First-principles data

compound & space group & case & theory & result & experiment \\
\hline
rhombohedral NiPt & R-3m, #166 & +0.75% isotropic strain within the (10-10) plane & r2SCAN & electronic DOS in a window of about ±0.2 eV centered on the Fermi energy 0.608 states/eV per atom; average electron speed at the Fermi level 5.512 10⁵ m/s; spin polarisation near the Fermi level -40.83 %; maximum spin magnetic moment on a single atom 0.994 μB; strain energy per atom 1.791 meV atom⁻¹; avg. in-plane stress (+ = tension) 2.791 GPa & unstrained Ni0.5Pt0.5 (alloy, Fm-3m): ordered moment 0.28 μB (for Ni, magnetic diffuse neutron scattering) \\
orthorhombic Zr3CoGe2 & Pnma, #62 & (001) face, 15.6-Å-thick slab & r²SCAN+rVV10 & electronic DOS in a window of about ±0.2 eV centered on the Fermi energy 0.731 states/eV per atom & - \\
L10 VPt & - & ε_[001] = -1%, uniaxial & PBEsol+D3(BJ)-ATM & electronic DOS in a window of about ±0.2 eV centered on the Fermi energy 0.658 states/eV per atom; average electron speed at the Fermi level 4.716 10⁵ m/s; strain energy per atom 1.967 meV atom⁻¹; σ_uniaxial (tensile > 0) -4.116 GPa & - \\
tetragonal BaPt4In6 & I-42m, #121 & (001) face, 5.0-Å-thick slab & r²SCAN+SOC & electronic DOS in a window of about ±0.2 eV centered on the Fermi energy 0.585 states/eV per atom & - \\